DFT results

Q: What does PET-MAD-S 1.6 (machine-learned potential) give for Al2InN4Y in I-4?
A: The c44 is 109.5 GPa, the Voigt-Reuss-Hill Poisson ratio ν_VRH is 0.321, the polycrystalline longitudinal elastic wave velocity v_l is 7.030 km s⁻¹, the transverse wave speed c_T in a polycrystalline solid is 3.609 km s⁻¹ and the Debye temperature from elastic wave velocities is 508.4 K.

Q: What does DFT (PBEsol) give for scheelite SrWO4 in I41/a?
A: The c44 is 30.97 GPa, the ω_max(Γ) of the simulation cell is 912.1 1/cm, the Voigt-Reuss-Hill Poisson ratio ν_VRH is 0.307, the polycrystalline longitudinal elastic wave velocity v_l is 4.218 km s⁻¹, the transverse wave speed c_T in a polycrystalline solid is 2.227 km s⁻¹ and the Debye temperature from elastic wave velocities is 304.1 K.

Task: estimate the DFT (PBE) result for beta-LiPb in Pm-3m.
Answer: c44 14.51 GPa, Voigt-Reuss-Hill Poisson ratio ν_VRH 0.323, polycrystalline longitudinal elastic wave velocity v_l 2.510 km s⁻¹, transverse wave speed c_T in a polycrystalline solid 1.284 km s⁻¹ and Debye temperature from elastic wave velocities 150.8 K

Task: estimate the DFT (PBEsol) result for As2BGa in R3m (ε_biax = -2.25% in the (0001) plane).
Answer: c44 51.99 GPa, ΔE vs. the undeformed cell 12.99 meV per atom, direction-averaged in-plane stress σ_ip (positive for tension) -4.795 GPa, Voigt-Reuss-Hill Poisson ratio ν_VRH 0.257, polycrystalline longitudinal elastic wave velocity v_l 5.808 km s⁻¹ and transverse wave speed c_T in a polycrystalline solid 3.323 km s⁻¹

Q: What does PET-OMat-S (machine-learned potential) give for CoTi3 in P4/mmm?
A: The c44 is 61.07 GPa, the Voigt-Reuss-Hill Poisson ratio ν_VRH is 0.323, the polycrystalline longitudinal elastic wave velocity v_l is 5.919 km s⁻¹, the transverse wave speed c_T in a polycrystalline solid is 3.025 km s⁻¹ and the Debye temperature from elastic wave velocities is 408.8 K.

Task: estimate the DFT (PBEsol) result for KLaS2 in R-3m.
Answer: c44 22.24 GPa, Voigt-Reuss-Hill Poisson ratio ν_VRH 0.253, polycrystalline longitudinal elastic wave velocity v_l 4.506 km s⁻¹, transverse wave speed c_T in a polycrystalline solid 2.590 km s⁻¹ and Debye temperature from elastic wave velocities 281.4 K

Task: estimate the PET-OMAD-S (machine-learned potential) result for C2SiZr in P63mc.
Answer: c44 30.25 GPa, Voigt-Reuss-Hill Poisson ratio ν_VRH 0.343, polycrystalline longitudinal elastic wave velocity v_l 7.231 km s⁻¹, transverse wave speed c_T in a polycrystalline solid 3.536 km s⁻¹ and Debye temperature from elastic wave velocities 499.9 K

Task: estimate the DFT (PBEsol) result for Pb2CdTe3 in P-3m1.
Answer: c44 24.76 GPa, Voigt-Reuss-Hill Poisson ratio ν_VRH 0.323, polycrystalline longitudinal elastic wave velocity v_l 3.033 km s⁻¹, transverse wave speed c_T in a polycrystalline solid 1.550 km s⁻¹ and Debye temperature from elastic wave velocities 164.2 K

Q: What does DFT (PBEsol) give for Ag2InTi in Fm-3m?
A: The c44 is 78.01 GPa and the Voigt-Reuss-Hill Poisson ratio ν_VRH is 0.395.

Q: What does MACE-MPA-0 (machine-learned potential) give for PtSb in P63/mmc (on the lattice of NiSb)?
A: The c44 is 74.79 GPa and the Voigt-Reuss-Hill Poisson ratio ν_VRH is 0.416.

Task: estimate the EAM (force field) result for Fe2Co3Ni3 in P4mm.
Answer: c44 107.6 GPa, Voigt-Reuss-Hill Poisson ratio ν_VRH 0.333, polycrystalline longitudinal elastic wave velocity v_l 5.283 km s⁻¹, transverse wave speed c_T in a polycrystalline solid 2.647 km s⁻¹ and Debye temperature from elastic wave velocities 395.3 K

Task: estimate the AM05 result for rock-salt ScSe.
Answer: c44 22.70 GPa, Voigt-Reuss-Hill Poisson ratio ν_VRH 0.294, polycrystalline longitudinal elastic wave velocity v_l 5.299 km s⁻¹, transverse wave speed c_T in a polycrystalline solid 2.863 km s⁻¹ and Debye temperature from elastic wave velocities 352.5 K

Q: What does PET-OMAD-S (machine-learned potential) give for TlCu2Se2 in I4/mmm?
A: The c44 is 17.27 GPa, the Voigt-Reuss-Hill Poisson ratio ν_VRH is 0.326, the polycrystalline longitudinal elastic wave velocity v_l is 2.890 km s⁻¹, the transverse wave speed c_T in a polycrystalline solid is 1.468 km s⁻¹ and the Debye temperature from elastic wave velocities is 180.1 K.

Q: What does DFT (PBEsol) give for Sr2ZnN2 in I4/mmm?
A: The c44 is 22.30 GPa, the ω_max(Γ) of the simulation cell is 662.7 1/cm, the Voigt-Reuss-Hill Poisson ratio ν_VRH is 0.279, the polycrystalline longitudinal elastic wave velocity v_l is 5.050 km s⁻¹, the transverse wave speed c_T in a polycrystalline solid is 2.796 km s⁻¹ and the Debye temperature from elastic wave velocities is 349.9 K.

Q: What does PET-OMAD-S (machine-learned potential) give for AlN?
A: The c44 is 104.1 GPa, the Voigt-Reuss-Hill Poisson ratio ν_VRH is 0.248, the calculated Vickers hardness (empirical relation) is 17.67 GPa, the polycrystalline longitudinal elastic wave velocity v_l is 10.36 km s⁻¹, the transverse wave speed c_T in a polycrystalline solid is 6.000 km s⁻¹ and the Debye temperature from elastic wave velocities is 906.3 K.
In the lab, AlN (P63mc) shows a C44 of 118 GPa, a Poisson's ratio of 0.24 (ceramic, 298 K, hot-pressed), a Knoop hardness of 1230 kgf/mm² (hexagonal, load 1 kgf), a longitudinal speed of sound of 11354 m/s (wurtzite), a transverse speed of sound of 6.4 km/s (from the single-crystal elastic constants) and a Debye temperature of 1150 K (wurtzite).

Task: estimate the PET-OMAD-S (machine-learned potential) result for AlB2-type TaB2 in P6/mmm.
Answer: c44 222.2 GPa, ω_max(Γ) of the simulation cell 776.9 1/cm, Voigt-Reuss-Hill Poisson ratio ν_VRH 0.223, polycrystalline longitudinal elastic wave velocity v_l 6.415 km s⁻¹, transverse wave speed c_T in a polycrystalline solid 3.830 km s⁻¹ and Debye temperature from elastic wave velocities 605.9 K
In experiments on it, the Debye temperature is 545 K.

Q: What does SevenNet-l3i5+D3(BJ) (machine-learned potential) give for C2HfSi in P3m1?
A: The c44 is 29.56 GPa, the Voigt-Reuss-Hill Poisson ratio ν_VRH is 0.386, the polycrystalline longitudinal elastic wave velocity v_l is 5.554 km s⁻¹, the transverse wave speed c_T in a polycrystalline solid is 2.395 km s⁻¹ and the Debye temperature from elastic wave velocities is 340.1 K.

Q: What does DFT (PBEsol) give for AuCu3-type LuPd3?
A: The c44 is 89.42 GPa, the Voigt-Reuss-Hill Poisson ratio ν_VRH is 0.313, the polycrystalline longitudinal elastic wave velocity v_l is 4.426 km s⁻¹, the transverse wave speed c_T in a polycrystalline solid is 2.310 km s⁻¹ and the Debye temperature from elastic wave velocities is 303.9 K.

Task: estimate the PET-OMAD-S (machine-learned potential) result for Al2PSb in R-3m.
Answer: c44 43.60 GPa, Voigt-Reuss-Hill Poisson ratio ν_VRH 0.309, polycrystalline longitudinal elastic wave velocity v_l 5.309 km s⁻¹, transverse wave speed c_T in a polycrystalline solid 2.791 km s⁻¹ and Debye temperature from elastic wave velocities 347.3 K

Q: What does DFT (PBEsol) give for AlGa2P2Sb in P3m1?
A: The c44 is 35.05 GPa, the Voigt-Reuss-Hill Poisson ratio ν_VRH is 0.264, the calculated Vickers hardness (empirical relation) is 5.946 GPa, the polycrystalline longitudinal elastic wave velocity v_l is 5.385 km s⁻¹, the transverse wave speed c_T in a polycrystalline solid is 3.048 km s⁻¹ and the Debye temperature from elastic wave velocities is 355.6 K.

Q: What does DFT (PBEsol) give for PRu2 in Fm-3m?
A: The c44 is 27.68 GPa, the Voigt-Reuss-Hill Poisson ratio ν_VRH is 0.402, the polycrystalline longitudinal elastic wave velocity v_l is 6.085 km s⁻¹, the transverse wave speed c_T in a polycrystalline solid is 2.461 km s⁻¹ and the Debye temperature from elastic wave velocities is 346.2 K.

Task: estimate the SevenNet-l3i5 (machine-learned potential) result for CoCu in P-3m1.
Answer: c44 48.69 GPa, Voigt-Reuss-Hill Poisson ratio ν_VRH 0.376, polycrystalline longitudinal elastic wave velocity v_l 5.547 km s⁻¹, transverse wave speed c_T in a polycrystalline solid 2.475 km s⁻¹ and Debye temperature from elastic wave velocities 368.8 K

Task: estimate the PET-OMAD-S (machine-learned potential) result for BeSe3Zn2 in I-4m2.
Answer: c44 43.48 GPa, Voigt-Reuss-Hill Poisson ratio ν_VRH 0.286, polycrystalline longitudinal elastic wave velocity v_l 4.678 km s⁻¹, transverse wave speed c_T in a polycrystalline solid 2.559 km s⁻¹ and Debye temperature from elastic wave velocities 310.7 K

Task: estimate the PET-MAD-S 1.6 (machine-learned potential) result for CdMg2Bi2 in P-3m1.
Answer: c44 7.16 GPa, Voigt-Reuss-Hill Poisson ratio ν_VRH 0.423, polycrystalline longitudinal elastic wave velocity v_l 2.763 km s⁻¹, transverse wave speed c_T in a polycrystalline solid 1.011 km s⁻¹ and Debye temperature from elastic wave velocities 111.8 K

Q: What does r2SCAN meta-GGA give for AlMoTiW in F-43m?
A: The c44 is 106.5 GPa, the Drude ħω_p (rms average over x, y and z) is 3.676 eV, the ρ × λ (directional average) is 11.30 10⁻¹⁶ Ω m² and the Voigt-Reuss-Hill Poisson ratio ν_VRH is 0.389.

Q: What does GFN1-xTB (tight binding) give for GeSi5 in I-4m2?
A: The c44 is 54.00 GPa.

Task: estimate the DFT-LDA result for Ag2ZnZr in Fm-3m.
Answer: c44 57.25 GPa and Voigt-Reuss-Hill Poisson ratio ν_VRH 0.408

Q: What does PET-MAD-S 1.6 (machine-learned potential) give for AlCuTi2 in I4/mmm?
A: The c44 is 100.8 GPa, the Voigt-Reuss-Hill Poisson ratio ν_VRH is 0.299, the polycrystalline longitudinal elastic wave velocity v_l is 6.084 km s⁻¹, the transverse wave speed c_T in a polycrystalline solid is 3.258 km s⁻¹ and the Debye temperature from elastic wave velocities is 440.7 K.

Q: What does PET-OMAD-S (machine-learned potential) give for ZrRuNiSi2 in I-4m2?
A: The c44 is 91.72 GPa, the Voigt-Reuss-Hill Poisson ratio ν_VRH is 0.295, the polycrystalline longitudinal elastic wave velocity v_l is 6.436 km s⁻¹, the transverse wave speed c_T in a polycrystalline solid is 3.471 km s⁻¹ and the Debye temperature from elastic wave velocities is 475.3 K.

Task: estimate the DFT (PBEsol) result for CsCl-type CuY.
Answer: c44 40.40 GPa, Voigt-Reuss-Hill Poisson ratio ν_VRH 0.290, polycrystalline longitudinal elastic wave velocity v_l 4.506 km s⁻¹, transverse wave speed c_T in a polycrystalline solid 2.449 km s⁻¹ and Debye temperature from elastic wave velocities 299.4 K
In experiments on it, the C44 is 32.3 GPa (300 K, experiment quoted from Morris et al. 2004) and the Poisson's ratio is 0.3 (from measured elastic constants). In experiments on CuY (Pnma), the Debye temperature is 260 K (calorimetric, calorimetry 2-80 K).

Task: estimate the DFT (PBEsol) result for InP.
Answer: c44 43.29 GPa, Voigt-Reuss-Hill Poisson ratio ν_VRH 0.293, calculated Vickers hardness (empirical relation) 4.873 GPa, polycrystalline longitudinal elastic wave velocity v_l 4.801 km s⁻¹, transverse wave speed c_T in a polycrystalline solid 2.599 km s⁻¹ and Debye temperature from elastic wave velocities 294.0 K
Experiment gives it a C44 of 45.6 GPa (298 K), a Poisson's ratio of 0.36, a Knoop hardness of 535 kgf/mm² (cubic, 298 K), a longitudinal speed of sound of 5.13 km/s (zincblende, 300 K), a transverse speed of sound of 3.1 km/s and a Debye temperature of 321 K (zincblende, 300 K).

Task: estimate the DFT (PBEsol) result for Au in Fm-3m.
Answer: c44 35.21 GPa, Drude ħω_p (rms average over x, y and z) 8.937 eV, ρ × λ (directional average) 8.351 10⁻¹⁶ Ω m², Voigt-Reuss-Hill Poisson ratio ν_VRH 0.435, polycrystalline longitudinal elastic wave velocity v_l 3.289 km s⁻¹ and transverse wave speed c_T in a polycrystalline solid 1.112 km s⁻¹
As measured, Au (Fm-3m) has a C44 of 42 GPa (fcc, 298 K), a plasma energy of 9.1 eV (Drude plasma energy), a Poisson's ratio of 0.42 (fcc, as drawn), a longitudinal speed of sound of 3240 m/s (293 K, hard drawn) and a transverse speed of sound of 1220 m/s.